CsNpI$_{6}$ (R-3m) by r2SCAN+rVV10 -> shortest Np–I bond length 2.95 angstrom, shortest Cs–I bond length 3.96 angstrom
LiRuPdIn (F-43m) by DFT-r2SCAN -> lowest optical phonon frequency at Γ (imaginary shown as negative) 150.2 cm⁻¹
Cu2MgGeTe4 (I-42m) by r2SCAN + spin-orbit coupling (remark: The undoped crystal's own electrons and holes change the coefficient by 10 μV/K or more up to 10¹⁸ per cm³ at 300 K, up to 10¹⁹ at 600 K and up to 10²⁰ at 900 K, and the second set's often at heavier doping and lower temperature too. Those values hang on the gap, and on giving electrons and holes the same relaxation time. r2SCAN usually makes a gap too narrow. HSE06 gives these bands a gap of 0.71 eV) -> intrinsic electron or hole concentration at 300 K 1.4e+17 cm⁻³, intrinsic electron or hole concentration at 600 K 4.1e+18 cm⁻³, intrinsic electron or hole concentration at 900 K 1.9e+19 cm⁻³
Rh$_{4}$Zn (I4/m) by DFT-r2SCAN -> shortest Rh–Zn bond length 2.66 angstrom
film of rhombohedral Al$_{4}$C$_{3}$(0001) on monoclinic ScAl$_{3}$N$_{4}$(010) [wurtzite (11-20)] by r2SCAN+rVV10 with HSE06 band edges -> valence band offset ΔE$_{v}$ (positive if lower in the substrate) 1.41 eV, conduction band offset ΔE$_{c}$ (positive if lower in the substrate) -1.48 eV
BaCF (C2/m) by DFT-r2SCAN -> CBM effective mass 0.91 m_e
HfPt$_{2}$Ga$_{2}$ (Pmmn) by DFT-r2SCAN -> mean atoms-in-molecules (AIM) charge on Hf 1.88 e, mean atoms-in-molecules (AIM) charge on Pt -1.46 e, mean atoms-in-molecules (AIM) charge on Ga 0.52 e
Sc6NbAl5 (Immm) by DFT-r2SCAN -> modulus of elasticity in shear 48.0 GPa, Young modulus 121 GPa, ν 0.26, crystal density 3.51 g/cm3, hydrostatic bulk modulus 85.2 GPa, universal anisotropic index 2.7
La2AgSn (Fm-3m) by DFT-r2SCAN -> mean atomic volume 29.6 Å3/atom
F-43m CuI(100) on F-43m CdS(100), fit 2 by r2SCAN+rVV10 -> work of separation per unit area 1.46 J/m^2, minimum distance across the interface d$_{min}$ 2.21 angstrom, dipole potential step across the interface -0.152 eV
Sc$_{4}$GaSnN (Cmcm) by DFT-r2SCAN -> resistivity–mean free path product along the worst axis 196 ×10⁻¹⁶ Ω m²
Sr$_{2}$Rh$_{2}$O$_{7}$ (Fd-3m) by DFT-r2SCAN -> total magnetic moment per atom 0.36 μ_B/atom
Sr8Sb4OF2 (I4/mmm) by r2SCAN + spin-orbit coupling -> ratio of electrical conductivity to relaxation time at 600 K without doping 4.7e-05 ×10¹⁸ per Ω m s, ratio of electrical conductivity to relaxation time at 900 K without doping 0.0037 ×10¹⁸ per Ω m s
Y$_{2}$MnIr$_{3}$ (R-3m) by r2SCAN + spin-orbit coupling -> m$_{L}$(Mn) with spins along the a direction 0.049 μ_B
SiSb (C2/m) by r2SCAN and r2SCAN+rVV10 -> static relative permittivity 12.8
Rb$_{2}$KNaCu$_{2}$Sb$_{2}$ (Pm) by PBEsol0 -> calculated min. direct gap 2.425 eV
Ti4Ni15Al (P4/mmm) by DFT-r2SCAN -> resistivity–mean free path product along the worst axis 74.9 ×10⁻¹⁶ Ω m², current spin polarization 11 %
tetragonal AlK₂Cl₄F (P4/mmm) by r2SCAN+rVV10 -> effective mass of conduction electrons within the a–b plane 0.45 m_e, electron effective mass along the c axis 0.68 m_e
YMn₂SiN (Cmcm), neutral Y vacancy defect, Y-rich by DFT-r2SCAN -> defect formation energy without geometry optimisation 5.38 eV, total magnetic moment change ΔM 0.1 μ_B
Cm2O2(CO3) (Cmcm) by DFT-r2SCAN -> shortest C–O bond length 1.27 angstrom, shortest Cm–O bond length 2.36 angstrom
BPSe$_{4}$ (I-4) by r2SCAN + spin-orbit coupling -> intrinsic a-axis conductivity normalised by the relaxation time τ at 900 K 0.00050 ×10¹⁸ per Ω m s, intrinsic σ/τ along c at 900 K 0.00070 ×10¹⁸ per Ω m s
C$_{4}$H$_{4}$N$_{6}$Te$_{5}$ (P2$_{1}$/c) by DFT (LDA) -> hole effective mass (harmonic mean over directions) 1.815 m_e
RbLuZnTe$_{2}$S (Cmcm) by r2SCAN+rVV10 -> shortest Zn–S bond length 2.45 angstrom, shortest Zn–Te bond length 2.60 angstrom, shortest Lu–S bond length 2.78 angstrom, shortest Rb–S bond length 3.54 angstrom
BaV2SnO6 (P4/mmm) by DFT-PBEsol -> DOS within ~0.2 eV of E$_{F}$ 0.341 states/eV per atom, spin polarization around the Fermi energy 12.71 %, highest spin moment of any atom 0.349 μ_B
Cu$_{2}$RuWO$_{6}$ (C2/m) by DFT-r2SCAN -> ΔE$_{f}$ -1.35 eV atom⁻¹
Sr$_{3}$CuMnO$_{6}$ (C2/c) by r2SCAN+U and HSE06 -> band center of the strongest IR absorption 417 cm⁻¹, intensity of the strongest IR band 1355 km/mol, total infrared absorption intensity 7552 km/mol, largest ω$_{LO}$ among the polar modes 638 cm⁻¹
RbGd$_{3}$F$_{10}$ (P6$_{3}$mc) by DFT-r2SCAN -> mean atomic volume 14.6 Å3/atom [measured: volume 14.73 Å³/atom (293 K, diffraction)]
Ag$_{4}$Au$_{5}$Zn (P4/mmm) by DFT-r2SCAN -> calculated band-gap energy 0.00 eV
MnV$_{4}$O$_{12}$ (C2) by r2SCAN+U shifted to the HSE06 gap -> refractive index at 25° from [001] at a wavelength of 589 nm 2.26, 589 nm refractive index along an indicatrix axis inclined at 44° to a 2.35, RI at 589 nm (along b) 2.36
K$_{3}$PO$_{4}$·7H$_{2}$O (P2$_{1}$) by DFT-r2SCAN -> shortest H–O bond length 0.98 angstrom, shortest P–O bond length 1.54 angstrom, shortest K–O bond length 2.68 angstrom
Zr(HPO$_{3}$)$_{2}$ (P-3m1) by r2SCAN+rVV10 -> mean atomic volume 12.3 Å3/atom [measured: volume 12.89 Å³/atom (diffraction)]
amorphous Al66Si34 oxide by DFT-r2SCAN (remark: a learned potential made the glass) -> zero-frequency dielectric constant 7.084